First-principles data

Task: estimate the r2SCAN result for YMgPt2Si2 (P-3m1).
Answer: volume per atom 17.5 Å³ per atom

Q: What does PBEsol give for Mn<sub>3</sub>Co<sub>4</sub>Al (I4/mmm, tetragonal)?
A: The ρ(300 K) is 37.0 uOhm cm.

Q: What does r2SCAN give for Zn<sub>6</sub>Ga<sub>5</sub> (C2/m, monoclinic)?
A: The unscreened intraband plasma energy is 7.30 eV, the minimum Drude plasma frequency over polarization directions is 6.38 eV, the lowest-energy plasmon is 13.10 eV, the LSPR quality factor −ε′/ε″ (λ = 633 nm) is 1.4, the percentage of solar radiation absorbed by an opaque slab is 15 % and the T<sub>vis</sub> of a 10 nm film is 9 %.

Q: What does r2SCAN give for CuGePSe (R3m, rhombohedral)?
A: The N(E) within ~0.4 eV of E<sub>F</sub> is 0.167 states/eV per atom.

Task: estimate the r2SCAN result for Mg<sub>4</sub>AuSn (R-3m, rhombohedral).
Answer: L* (CIELAB colour) 67, CIELAB a* (+ red, − green) 19, CIE 1976 b* coordinate -10 and chroma C* 21

Q: What does r2SCAN give for MgPd6Au5 (Immm)?
A: The total DOS at the Fermi energy calculated with SOC is 0.49 per eV per atom.

Q: What does HSE06+D3 give for HfSeH<sub>2</sub> (R-3m, rhombohedral) (-3% isotropic strain within the (0001) plane)?
A: The lowest optical-branch frequency at the BZ center (negative for an imaginary mode) is 49.98 cm⁻¹.

Q: What does GAM give for InGa2N3 (Imm2)?
A: The volume per atom is 13.5 Å³ per atom.

Q: What does r2SCAN give for La<sub>2</sub>C<sub>2</sub>S (C2/c, monoclinic)?
A: The ε<sub>2</sub>^inter(0.5 eV) is 16, the ε<sub>2</sub>^inter(0.75 eV) is 6.5, the ε<sub>2</sub>^inter(1 eV) is 6.2, the ε<sub>2</sub>^inter(1.25 eV) is 23, the ε<sub>2</sub>^inter(1.5 eV) is 17 and the ε<sub>2</sub>^inter(2 eV) is 5.3.

Task: estimate the r2SCAN+rVV10 result for KNaMg<sub>2</sub>Cl<sub>6</sub> (C2/c, monoclinic).
Answer: energy above hull (E<sub>hull</sub>) 94 meV per atom, cohesive energy per atom 3.51 eV atom⁻¹ and mass density 1.93 g cm⁻³

Q: What does r2SCAN+rVV10 give for KGaHfCl<sub>6</sub> (P-31c, trigonal)?
A: The energy offset between the first and second valence bands is 0.37 eV.

Task: estimate the r2SCAN+rVV10 result for the P6<sub>3</sub>/mmc BaAgSb(0001)/F-43m CdTe(111)B interface, coincidence cell 3.
Answer: work of interfacial separation 1.28 J m-2, shortest interatomic distance across the interface 2.86 Å and potential step due to the interface dipole -2.12 eV

Task: estimate the r2SCAN+rVV10 result for B1 PrAs.
Answer: dip position in the reflection spectrum 540 nm and reflectivity at the bottom of the spectral dip 33 %

Q: What does r2SCAN+D4 give for K<sub>2</sub>CuBi (Cmcm, orthorhombic)?
A: The lowest optical-branch frequency at the BZ center (negative for an imaginary mode) is -27.59 cm⁻¹, the one-third of the trace of the high-frequency dielectric tensor is 6.978 and the static refractive index n(0) averaged over directions is 2.642.

Q: What does r2SCAN give for Zn<sub>2</sub>BeO<sub>3</sub> (Cmc2<sub>1</sub>, orthorhombic) (temperature: 300)?
A: The κ<sub>L</sub> along c at 300 K (r2SCAN-BTE) is 21.56 W/mK and the r2SCAN gain in phonon thermal conductivity at 300 K with all elements monoisotopic is 6.1 %.

Task: estimate the r2SCAN+rVV10 result for the P-4m2 AlGaAs<sub>2</sub>(100) [zincblende (110)]/Immm RbO(001) interface.
Answer: work of interfacial separation 0.41 J m-2, shortest interatomic distance across the interface 3.55 Å and potential step due to the interface dipole 3.01 eV

Q: What does r2SCAN+rVV10 give for Fm-3m ZrO2(111) on P-1 In4Sn3O12(01-1)?
A: The work of interfacial separation is 2.32 J m-2, the shortest interatomic distance across the interface is 2.05 Å and the potential step due to the interface dipole is 0.0201 eV.

Task: estimate the r2SCAN+rVV10 result for CsRbPbS<sub>2</sub> (C2/m, monoclinic).
Answer: electron mass parallel to the b-axis 0.23 m0, electron mass in a direction 16° away from the perpendicular to the b–c plane 3.0 m0 and conduction-band effective mass at 16° from the c axis 4.1 m0

Task: estimate the r2SCAN result for Ba<sub>2</sub>Ga<sub>4</sub>AlGe<sub>3</sub> (P-4m2, tetragonal).
Answer: optical absorption per unit volume of a small spherical particle in water between 400 and 700 nm 11 μm²/μm³ and optical absorption per unit volume of a small spherical particle in water between 700 and 1350 nm 4.2 μm²/μm³

Q: What does PBEsol give for K<sub>2</sub>PtBr<sub>6</sub> (P4/mnc, tetragonal) (biaxially strained by +2.25% in the (001) plane, cell otherwise fixed)?
A: The total energy per atom referenced to zero strain is 2.182 meV per atom and the avg. in-plane stress (+ = tension) is 0.563 GPa.

Task: estimate the HSE06 with spin–orbit coupling result for the Zn<sub>0.625</sub>Cd<sub>0.375</sub>S/AlP heterojunction, coherently strained to (110)-oriented Zn<sub>0.375</sub>Mg<sub>0.625</sub>S.
Answer: valence band discontinuity ΔE<sub>v</sub> (positive if higher in the first layer) -0.689 eV, calculated band gap of the first layer 2.737 eV and calculated band gap of the second layer 2.166 eV

Q: What does PBEsol give for YAuAgIn (F-43m, cubic)?
A: The N(E) within ~0.2 eV of E<sub>F</sub> is 0.364 states/eV per atom, the mean magnitude of the group velocity on the Fermi surface is 7.479 10⁵ m/s, the arithmetic mean of the Voigt and Reuss shear moduli is 27.83 GPa, the Young's modulus (Voigt–Reuss–Hill average) is 76.33 GPa, the elastic stiffness coefficient c<sub>11</sub> is 116.7 GPa and the elastic stiffness coefficient c<sub>12</sub> is 90.14 GPa.

Q: What does r2SCAN give for CaAg3Ga2 (Cmmm)?
A: The volume per atom is 19.5 Å³ per atom.

Q: What does r2SCAN give for the (100) surface of BaLu2O4 (Fd-3m) (ending in half a plane of Ba over 2 O)?
A: The averaged surface energy E<sub>surf</sub> is 1.01 J m-2, the occupied surface-state energy relative to the VBM is 0.48 eV, the offset of the empty surface band minimum below the bulk CBM is 0.31 eV and the mean direction-averaged surface stress (tensile positive) is 0.3 N/m.

Task: estimate the r2SCAN result for B on the Al site in glassy O<sub>0.6364</sub>Zr<sub>0.1818</sub>Al<sub>0.1818</sub> (mean of the sampled sites, E<sub>F</sub> = E<sub>v</sub>, relative to fcc Al and α-rhombohedral B) (remark: the same calculation in HSE06 failed its lab check; a learned potential made the glass).
Answer: defect formation energy (q = +1) 1.91 eV, defect formation energy (q = 0) 2.21 eV and defect formation energy (q = -1) 6.02 eV

Task: estimate the TASK result for Sr<sub>2</sub>ZrO<sub>2</sub>Te<sub>2</sub> (I4/mmm, tetragonal).
Answer: m<sub>h</sub>* (harmonic average over directions) 0.390 m0 and median photon energy of the optical transitions 6.072 eV

Task: estimate the EAM (force field) result for Ta<sub>7</sub>Mo (R-3m, rhombohedral).
Answer: elastic stiffness coefficient c<sub>44</sub> 66.47 GPa, Poisson's ratio (Voigt–Reuss–Hill average) 0.336, polycrystalline longitudinal sound velocity 4.312 km s⁻¹, polycrystalline shear wave velocity 2.142 km s⁻¹ and Debye temperature (elastic) 274.8 K

Task: estimate the r2SCAN+rVV10 with HSE06 band edges result for Sn on the Sb site in L-SbOF.
Answer: ZPL (e⁻ capture at q = 0) 3.00 eV, Franck–Condon relaxation energy on electron trapping by the 0 charge state 1.12 eV, average vibrational quantum for electron capture by a centre of charge 0 52 meV, lower limit of the Huang-Rhys parameter for electron capture at q = 0 21.6, classical nonradiative multiphonon (NMP) barrier for electron capture in charge state 0 0.80 eV and emission peak energy for radiative electron capture in charge state 0 1.89 eV

Task: estimate the r2SCAN with HSE06 band edges result for Sr on the Pt site in Sr<sub>8</sub>PtSi<sub>2</sub>O<sub>14</sub> (C2, monoclinic) (remark: further charges may be stable).
Answer: no. of unpaired e⁻ (charge 0) 0.00, no. of unpaired e⁻ (charge -1) 1 and no. of unpaired e⁻ (charge -2) 0.00

Q: What does vdW-DF2 give for a (0 1 0)-oriented Mg<sub>2</sub>Cd<sub>3</sub>STe<sub>4</sub> surface (Cm, monoclinic) (9.0 Å slab) (remark: doubtful: it includes the strain energy of another functional's geometry)?
A: The γ<sub>surf</sub> is 0.32 J m-2.

Task: estimate the PBEsol result for ZnSnP<sub>2</sub> (P-4m2, tetragonal) (under 2 GPa).
Answer: lowest optical-branch frequency at the BZ center (negative for an imaginary mode) 74.98 cm⁻¹, direction-averaged lattice contribution to the thermal conductivity at 300 K 51.15 W/mK, in-plane (⊥ c) lattice thermal conductivity at 300 K 53.48 W/mK, lattice thermal conductivity in the c direction at 300 K 46.49 W/mK and κ<sub>l</sub>,avg (300 K, no isotope scattering) 61.50 W/mK
Experimentally, ZnSnP2 (I-42d) at ambient pressure has a thermal conductivity of 4.2 W/(m K) (polycrystal, 300 K, flash thermal diffusivity).

Task: estimate the rVV10 result for HgSnSeTe (P3m1, trigonal).
Answer: N(E) within ~0.2 eV of E<sub>F</sub> 0.254 states/eV per atom